Calculations on Y3N2 [R-3m] with r2SCAN+rVV10 yield an interlayer sliding barrier of 3.57 meV Å⁻² and an energy barrier for interlayer sliding at the more resistant gap if two exist of 3.57 meV Å⁻².

Calculations on AsS6Sb3 [No. 26] with r2SCAN+rVV10 yield a computed Eg^dir of 1.05 eV and a computed SOC-corrected band gap of 1.02 eV.

Experiment gives CaNO2Ta (orthorhombic perovskite, Pnma) a band gap of 2.4 eV (powder, diffuse reflectance). Calculations on CaNO2Ta [No. 99] with DFT (LDA) yield a computed band-gap energy of 1.80 eV.

With DFT (r2SCAN), we obtain for the 99Ru Mössbauer resonance in PtRu2Y4 [No. 166] a Ru IS vs. Ru metal of 0.15 mm/s, an electric quadrupole interaction parameter eQV_zz for ruthenium of -0.02 mm/s, a zz component of the Ru electric-field-gradient tensor in its principal axis system of -0.24 ×10²¹ V/m² and a (Vxx − Vyy)/Vzz at the Ru site of 0.00.

Calculations on Ca3CdO4 [No. 47] with MACE-MPA-0 (machine-learned potential) yield a lowest zone-center optical phonon frequency (negative if imaginary) of 103.7 cm-1.

Calculations on Li3Np3S8Ti [No. 166] with DFT (r2SCAN) yield a Np spin moment magnitude (with SOC) of 3.35 μB, a Ti spin moment magnitude (with SOC) of 0.46 μB and a total spin magnetization with SOC of 11.62 μB per formula unit.

Calculations on a neutral vacancy on the oxygen sublattice in K4Na2O15Si6 [No. 15] with DFT (r2SCAN) yield a change in net spin moment caused by a single vacancy of 0.00 μB.

With hybrid DFT (HSE06), we obtain for TaW3 [No. 71] a lowest zone-center optical phonon frequency (negative if imaginary) of 153.7 cm-1.

Calculations on CsP2ScSe7 [No. 5] with r2SCAN+rVV10 yield a ΔEf of -0.80 eV/atom.

With r2SCAN+rVV10 shifted to the HSE06 gap, we obtain for lorandite (AsS2Tl) a RI (long-wavelength limit) of 2.81, an electronic dielectric constant of 7.91, a real part of the complex refractive index at 589 nm of 3.19, a Δn (long-wavelength limit) of 0.208, a birefringence (λ = 589 nm) of 0.279 and a photon energy at which the direct absorption coefficient reaches 1 μm⁻¹ of 2.39 eV.

Calculations on Co6GaY12 [No. 204] with DFT (r2SCAN) yield an avg. Bader vol. (Y) of 20.0 Å^3, an avg. Bader vol. (Co) of 26.0 Å^3 and an avg. Bader vol. (Ga) of 43.5 Å^3.

With r2SCAN+rVV10, we obtain for MgNi2O3 [No. 71] a bulk modulus of 204 GPa.

Calculations on Al2BiP [I-42d] (at 300 K) with r2SCAN+rVV10 yield a frequency at 50% cumulative lattice thermal conductivity for 100 nm grains of 53 cm-1 and a frequency at 90% cumulative lattice thermal conductivity for 100 nm grains of 193 cm-1.

With DFT (r2SCAN), we obtain for AlGa7P8 [No. 216] a frequency of the highest phonon mode of 463 cm-1, a frequency of the uppermost LO branch as q → 0 of 449 cm-1, a phonon band centre of 258 cm-1, a Debye temp. (from avg. phonon frequency) of 496 K, a widest phononic band gap of 48 cm-1 and a vibrational zero-point energy of 48.0 meV/atom.

Calculations on Ga2MgNiRh4 [No. 123] with r2SCAN with spin–orbit coupling yield a mL(Ni) with spins along the c direction of 0.088 μB and a Ni orbital magnetic moment (spin quantization axis along a) of 0.088 μB.

With DFT (r2SCAN), we obtain for Th2Co17 [R-3m] a ρ_calc of 9.96 g/cc.